First-principles data

PBEsol gives 3R-copper indium oxide a Voigt–Reuss–Hill shear modulus of 36.55 GPa, a polycrystalline Young's modulus (Hill) of 100.6 GPa, an elastic tensor component C$_{11}$ of 178.5 GPa, an elastic tensor component C$_{12}$ of 79.58 GPa and an elastic tensor component C$_{13}$ of 108.9 GPa.
PET-OMat-S (machine-learned potential) predicts that orthorhombic NiAg$_3$ (Pnnm) has a Voigt–Reuss–Hill shear modulus of 33.21 GPa and a polycrystalline Young's modulus (Hill) of 90.27 GPa.
PBEsol predicts that NaCl-type barium telluride has a Voigt–Reuss–Hill shear modulus of 18.00 GPa, a polycrystalline Young's modulus (Hill) of 45.49 GPa, an elastic tensor component C$_{11}$ of 78.56 GPa, an elastic tensor component C$_{12}$ of 8.76 GPa and an elastic tensor component C$_{44}$ of 11.17 GPa.
PBEsol gives cubic BAs (F-43m) a Voigt–Reuss–Hill shear modulus of 129.0 GPa, a polycrystalline Young's modulus (Hill) of 295.8 GPa, an elastic tensor component C$_{11}$ of 276.7 GPa, an elastic tensor component C$_{12}$ of 70.60 GPa and an elastic tensor component C$_{44}$ of 150.0 GPa. Experimentally, BAs (F-43m) has a shear modulus of 128 GPa (zinc blende, single crystal, from measured elastic constants), a Young's modulus of 388 GPa (cubic, single crystal), a C11 of 291 GPa (single crystal, 295 K, picosecond interferometry), a C12 of 79.5 GPa (cubic, single crystal, 298 K) and a C44 of 149 GPa (cubic, single crystal, 298 K).
PET-OMAD-S (machine-learned potential) predicts that orthorhombic VAlB (Cmcm) has a Voigt–Reuss–Hill shear modulus of 158.8 GPa, a polycrystalline Young's modulus (Hill) of 368.7 GPa, a polycrystalline Poisson's ratio ν (Hill average) of 0.161, a v$_L$ (polycrystal) of 9.251 km/s, a v$_t$ (polycrystal) of 5.880 km/s and a θ$_D$ from the mean sound velocity of 873.6 K.
PBEsol predicts that cubic NaLiS (F$\bar{4}$3m) has a Voigt–Reuss–Hill shear modulus of 13.72 GPa, a polycrystalline Young's modulus (Hill) of 36.36 GPa, a highest Γ-point phonon frequency of the simulation cell of 359.5 cm⁻¹, an enthalpy of mixing ΔH$_{mix}$ from the Fm$\bar{3}$m end members Li$_2$S and Na$_2$S of 74.54 meV atom⁻¹, a polycrystalline Poisson's ratio ν (Hill average) of 0.325 and a v$_L$ (polycrystal) of 5.467 km/s.
MACE-MPA-0 (machine-learned potential) gives PdNi3Si4 (Pm) a Voigt–Reuss–Hill shear modulus of 69.70 GPa and a polycrystalline Young's modulus (Hill) of 182.4 GPa.
PBEsol gives zincblende zinc sulfide (biaxial ε$_∥$ = +2%, (001) plane) a Voigt–Reuss–Hill shear modulus of 34.33 GPa, a polycrystalline Young's modulus (Hill) of 89.32 GPa, an E$_{strain}$ of 3.608 meV atom⁻¹, a polycrystalline Poisson's ratio ν (Hill average) of 0.301 and a v$_L$ (polycrystal) of 5.379 km/s. Experimentally, unstrained ZnS (F-43m) has a Poisson's ratio of 0.318 (isotropic average of measured elastic constants). Experimentally, unstrained ZnS (sphalerite, F-43m) has a longitudinal speed of sound of 5.31 km/s (mean value for mineral). Experimentally, unstrained ZnS (zincblende, F-43m) has a Young's modulus of 75 GPa. Experimentally, unstrained ZnS (β, F-43m) has a shear modulus of 31.8 GPa (polycrystal).
MACE-MPA-0 (machine-learned potential) gives YScIn2N4 (I-4m2) a Voigt–Reuss–Hill shear modulus of 92.52 GPa, a polycrystalline Young's modulus (Hill) of 234.7 GPa, an elastic tensor component C$_{11}$ of 265.2 GPa, an elastic tensor component C$_{12}$ of 98.20 GPa, an elastic tensor component C$_{13}$ of 124.4 GPa and an elastic tensor component C$_{33}$ of 303.6 GPa.
PET-OMat-S+D3(BJ) (machine-learned potential) predicts that tetragonal GaAl$_2$P$_2$Sb (I$\bar{4}$m2) has a Voigt–Reuss–Hill shear modulus of 36.54 GPa, a polycrystalline Young's modulus (Hill) of 93.55 GPa, an elastic tensor component C$_{11}$ of 128.1 GPa, an elastic tensor component C$_{12}$ of 28.94 GPa, an elastic tensor component C$_{13}$ of 54.77 GPa and an elastic tensor component C$_{33}$ of 105.3 GPa.
PBEsol gives tetragonal lithium calcium germanate (I$\bar{4}$2m) (biaxial ε$_∥$ = +4.5%, (001) plane) a Voigt–Reuss–Hill shear modulus of 46.97 GPa, a polycrystalline Young's modulus (Hill) of 116.1 GPa, an elastic tensor component C$_{11}$ of 163.4 GPa, an elastic tensor component C$_{12}$ of 2.52 GPa and an elastic tensor component C$_{13}$ of 51.10 GPa.
PBEsol gives NbAs2 (C2/m) a Voigt–Reuss–Hill shear modulus of 96.93 GPa, a polycrystalline Young's modulus (Hill) of 236.0 GPa, a polycrystalline Poisson's ratio ν (Hill average) of 0.217, a v$_L$ (polycrystal) of 5.949 km/s, a v$_t$ (polycrystal) of 3.575 km/s and a θ$_D$ from the mean sound velocity of 451.6 K.